SrAl2Zn2Ga2 in R-3m, on the lattice of SrMg2Zn2Ga2 by r2SCAN meta-GGA -> density of states within about 0.2 eV of the Fermi level 0.301 states/eV per atom
Ba3P6O6N8 in P-3, O interstitial by DD-RSH-CAM -> transition level above valence band (+1/-2) 2.39 eV, transition level below conduction band (+1/-2) 5.05 eV
MgH4S2I2 in Cmm2 by r²SCAN+rVV10 -> nearest neighbours (H–S) 1.35 Å, nearest neighbours (Mg–S) 2.63 Å, nearest neighbours (Mg–I) 2.88 Å
Bi2PtIrO8 in P2/m by r2SCAN meta-GGA -> electrons per atom (filled shells, Bi 6s) 1.6, band centre from the Fermi level (filled shells, Bi 6s) -8.75 eV, electrons per atom (filled shells, Bi 6p) 1.2, band centre from the Fermi level (filled shells, Bi 6p) -5.09 eV, electrons per atom (filled shells, Pt 5d) 7.6, band centre from the Fermi level (filled shells, Pt 5d) -4.01 eV
AlSiCN in P3m1 by r2SCAN meta-GGA -> shear modulus 157 GPa, Young's modulus 380 GPa
PdAu6Sn in I4/mmm by DFT (PBEsol) -> lowest optical phonon at the zone centre (negative if imaginary) 48.07 cm⁻¹
Be2C in Fm-3m, Li on Be's site by r²SCAN with HSE06 band edges -> transition level above valence band (0/-1) 0.05 eV, transition level below conduction band (0/-1) 1.86 eV
Sc3Ga4Al2 in C2/m by r2SCAN meta-GGA -> shear modulus 66.0 GPa, Young's modulus 159 GPa, Poisson ratio 0.20, density 4.88 g/cm³, hydrostatic bulk modulus 87.8 GPa, universal anisotropy index 0.39
xenotime-type holmium(III) arsenate, N-for-O substitution by r²SCAN with HSE06 band edges -> zero phonon line (electron capture at charge 0) 3.13 eV, relaxation energy (electron capture at charge 0) 1.12 eV, mean phonon energy (electron capture at charge 0) 61 meV, lower bound on the Huang Rhys factor (electron capture at charge 0) 18.4, emission peak if radiative (electron capture at charge 0) 2.02 eV
SrCa3Hf4O12 in Pm, Hf on the Ca site, Wyckoff site 1a, x = 0.48, y = 0, z = 0.51 by r²SCAN with HSE06 band edges (remark: further charges may be stable) -> transition level above valence band (+2/+1) 5.37 eV, transition level below conduction band (+2/+1) 0.70 eV
Zr2CoCuGe2 in P3m1 by r2SCAN meta-GGA -> field gradient Vzz (Co) 1.13 ×10²¹ V/m², field gradient's asymmetry (Co) 0.00, quadrupole coupling size (Co) 11.5 MHz, highest NQR line (Co) 2.46 MHz, field gradient Vzz (Cu) 1.70 ×10²¹ V/m², field gradient's asymmetry (Cu) 0.00
Ba2Zr2O5 in Imma by r2SCAN meta-GGA -> absorption of a small sphere in water (400 to 700 nm) 5.6 μm²/μm³, absorption of a small sphere in water (700 to 1350 nm) 6.0 μm²/μm³
TaNiRh2 in P4/mmm by r2SCAN meta-GGA -> states at the Fermi level 0.38 per eV per atom
Cu3InTiS4 in P2_1/m by r²SCAN+SOC -> valence spin splitting 0.00 meV, valence spin splitting coefficient α 0.00 eV Å, conduction spin splitting 0.00 meV, conduction spin splitting coefficient α 0.00 eV Å
BaNbF7 in P2_1/m by HSE06 hybrid DFT -> electronic permittivity 2.39, refractive index 1.55, birefringence 0.030, reflectance below the gap 0.046, electronic polarisability 9.89 Å³ per formula unit
LuBiCd2O6 in R-3 by r2SCAN meta-GGA -> mean Bader charge (Lu) 2.24 e, mean Bader charge (Bi) 2.64 e, mean Bader charge (Cd) 1.29 e, mean Bader charge (O) -1.24 e
MgCd2S3 in Imm2, S interstitial by r²SCAN with HSE06 band edges -> zero phonon line (electron capture at charge +1) 2.12 eV, relaxation energy (electron capture at charge +1) 0.59 eV, mean phonon energy (electron capture at charge +1) 30 meV, lower bound on the Huang Rhys factor (electron capture at charge +1) 19.7, classical barrier to nonradiative capture (electron capture at charge +1) 0.99 eV, emission peak if radiative (electron capture at charge +1) 1.53 eV
InAsSb (Sb content 75%)/InAlSb (In content 62.5%) heterostructure on InAs0.25Sb0.75(001) by HSE06+SOC (remark: a layer has next to no gap) -> electron barrier from the first layer into the second 0.712 eV, hole barrier from the first layer into the second 0.055 eV, calculated first layer's gap -0.051 eV, calculated second layer's gap 0.715 eV
YAgGe2 in P4/mmm by r2SCAN meta-GGA -> electrons per atom (filled shells, Y 4d) 2.4, band centre from the Fermi level (filled shells, Y 4d) -2.93 eV, electrons per atom (filled shells, Ag 4d) 9.8, band centre from the Fermi level (filled shells, Ag 4d) -5.04 eV, electrons per atom (filled shells, Ge 4s) 1.5, band centre from the Fermi level (filled shells, Ge 4s) -8.31 eV
Zr2Ti in Cmcm by r2SCAN meta-GGA -> volume 21.4 Å³ per atom
Ca2AgZn2P3 in P63/mmc by r2SCAN meta-GGA -> field gradient Vzz (Ca) -0.08 ×10²¹ V/m², field gradient's asymmetry (Ca) 0.00, quadrupole coupling size (Ca) 0.076 MHz, highest NQR line (Ca) 0.016 MHz, field gradient Vzz (Ag) 25.3 ×10²¹ V/m², field gradient's asymmetry (Ag) 0.00
Nb6RhC4 in Cmcm by r2SCAN meta-GGA -> interband ε2 (0.5 eV) 99, interband ε2 (0.75 eV) 65, interband ε2 (1 eV) 45, interband ε2 (1.25 eV) 35, interband ε2 (1.5 eV) 29, interband ε2 (2 eV) 22
Sn3Sb2Se6 in P-3 by HSE06 hybrid DFT -> calculated band gap 0.00 eV
BaFeSi4O10 in P4/ncc by rev-vdW-DF2 -> volume 14.5 Å³ per atom; vs lab value: volume = 14.19 Å³/atom (diffraction)
Ir3AuBi8 in R-3 by r²SCAN+rVV10 -> bulk modulus 95 GPa
Sc2Zr2Ag in I4/mmm by r2SCAN meta-GGA -> unscreened plasma energy of free electrons 3.62 eV, least unscreened plasma energy over polarisations 3.01 eV, lowest plasmon 13.71 eV, plasmonic quality −ε1/ε2 at 633 nm 0.45, sunlight absorbed by an opaque piece 37 %, daylight through a 10 nm film 30 %
SnGe2Cl6 in C2/c by r²SCAN+rVV10 -> nearest neighbours (Ge–Cl) 2.29 Å, nearest neighbours (Sn–Cl) 2.59 Å
EuZnIn in Imm2, under biaxial strain of +0.8% in the (001) plane by DFT (PBEsol) -> magnetic moment 2.33 μB per atom; vs lab value: unstrained EuZnIn (alloy, Imma): saturation moment per atom = 2.333 μB (in a saturating field, 5 K, magnetisation)
Fr2SnP2 in Ibam by r²SCAN+rVV10 -> energy above hull 10 meV/atom, density 5.47 g/cm³, formation energy with spin-orbit coupling -0.481 eV/atom
MgTi4Ir5 in P4/mmm by r2SCAN meta-GGA -> field gradient Vzz (Mg) -0.10 ×10²¹ V/m², field gradient's asymmetry (Mg) 0.00, quadrupole coupling size (Mg) 0.474 MHz, highest NQR line (Mg) 0.142 MHz
YTaON2 in Pnma by r2SCAN meta-GGA -> electron mass (along a) 0.22 m_e, electron mass (along c) 0.45 m_e, electron mass (along b) 1.1 m_e
pyrolusite (manganese(IV) oxide) by r²SCAN+U -> calculated band gap 0.72 eV; vs lab value: band gap = 0.26 eV (β)